First ionization potential
- francium (Fr): 4.07 eV
- radium (Ra): 5.28 eV
- actinium (Ac): 5.38 eV
- thorium (Th): 6.31 eV
- uranium (U): 6.19 eV
- neptunium (Np): 6.27 eV
- plutonium (Pu): 6.03 eV
- americium (Am): 5.97 eV
- Cm: 5.99 eV
- Bk: 6.20 eV